ZrTe (space group P-6m2); PBE (remark: doubtful); electronic density of states near the Fermi level (within about 0.2 eV): 0.162 states/eV per atom
iron oxyhydroxide (FeO(OH)) (space group Pna21, no. 33); r²SCAN; E_form: -1.43 eV per atom [lab value: FeO(OH) (goethite, Pnma): formation enthalpy = -558.1 kJ/mol (298 K)]
AlB2-type VB2 (space group P6/mmm); PET-OMat-S (machine-learned potential); c44: 210.9 GPa; Voigt-Reuss-Hill Poisson ratio ν_VRH: 0.170; longitudinal sound speed in the polycrystalline material: 10.70 km/s; aggregate shear-wave velocity VS: 6.748 km/s; Debye characteristic temperature from elastic data: 1112 K [lab value: Debye temperature = 810 K (calorimetric, low temperature, acoustic modes only convention, low-temperature heat capacity)]
rhombohedral LaAlO3 (space group R-3c), at 2 GPa; HSE06@PBE; computed energy band gap: 5.90 eV [lab value: LaAlO3 (R-3c) at ambient pressure: band gap = 5.6 eV (single crystal, optical measurement)]
BaHg(CO3)2 (space group R-3, no. 148); HSE06; computed min. direct gap: 4.39 eV
BiSbSe2Te (space group R-3m, no. 166), two-dimensional (2D) nanosheet, N = 3 layers; PBE+D3(BJ); cleavage energy Ecl: 0.43 J/m²
Na2SrSnS4 (space group I-42m, no. 121); r²SCAN; atomic volume: 25.5 Å³/atom [lab value: Na2SrSnS4 (R3c): volume = 24.32 Å³/atom (296 K, diffraction)]
Sn4S7Se (space group Pm, no. 6), two-dimensional (2D) nanosheet, N = 2 layers; PBE+D3(BJ); cleavage energy Ecl: 0.35 J/m²
Pb2SSe, sheet; PBEsol; frequency of the lowest Γ-point optical mode (negative values denote imaginary frequencies): 17.55 cm^-1
tetragonal spinel copper manganite; r²SCAN; theoretical density: 5.50 g cm⁻³; cohesion energy: 4.81 eV per atom; density of states at the Fermi level: 0.47 per eV per atom [lab value: CuMn2O4 (Fd-3m): density = 5.01 g/cm³]
Ge3C (space group P-4m2, no. 115); revPBE; computed energy band gap: 0.00 eV
CaMgAsH (space group P3m1, no. 156); PBE; theoretical density: 2.95 g cm⁻³; energy relative to competing phases: 97 meV atom⁻¹; cohesion energy: 2.87 eV per atom
GeSi3 (space group P3m1, no. 156), under biaxial strain of -1.5% in the (0001) plane; LDA (remark: doubtful: the gap is so narrow that the bands may be inverted); electron effective mass: 0.24 m0
K2Pd3O6 (space group P-1, no. 2); r²SCAN; atomic volume: 14.2 Å³/atom
Zr2TiGeO8 (space group I-42m); HSE06; computed energy band gap: 3.97 eV
B2 VRu (space group Pm-3m), (111) surface; r2SCAN+rVV10; surface energy σ: 3.14 J/m²
Rb2HgGeTe4 (space group I-42m); HSE06; computed energy band gap: 1.07 eV
SrZnSnSe4 (space group I222, no. 23); an optimally tuned hybrid with spin-orbit coupling; computed energy band gap: 2.88 eV [lab value: SrZnSnSe4 (orthorhombic): band gap = 1.82 eV]
molybdenum sulfide selenide (MoSeS) (space group P63mc, no. 186); HSE06+D3; computed energy band gap: 1.18 eV [lab value: MoSeS (P3m1): optical gap = 1.78 eV (film, 1 layer, 0 K, photoluminescence of the neutral exciton)]
TiAl2 (space group I4/mmm); r²SCAN; atomic volume: 16.0 Å³/atom [lab value: TiAl2 (Cmmm): volume = 16.09 Å³/atom (diffraction)]
TiNbMoRh (space group F-43m, no. 216); PBEsol; frequency of the lowest Γ-point optical mode (negative values denote imaginary frequencies): 195.2 cm^-1; e-ph coupling constant: 0.288; electron MFP at 300 K: 10.73 nm
MgTiRuSn (space group F-43m, no. 216); an independent-particle absorption spectrum (r2SCAN, shifted to HSE06's gap); threshold energy hν for an absorption coefficient of 1 per micron: 1.55 eV; independent-particle electronic dielectric constant: 20.18; long-wavelength birefringence in the independent-particle approximation: 0.000; long-wavelength refractive index (IPA): 4.49; polarization anisotropy of the absorption onset: 0.00 eV; computed absorption onset offset E_onset − Eg: 0.21 eV
Ba3Pb2O7 (space group Cmcm); r²SCAN; theoretical density: 7.67 g cm⁻³; energy relative to competing phases: -2 meV atom⁻¹; cohesion energy: 4.73 eV per atom
ThCoIn5 (space group P4/mmm, no. 123); r²SCAN; G: 40 GPa; elastic modulus (E): 102 GPa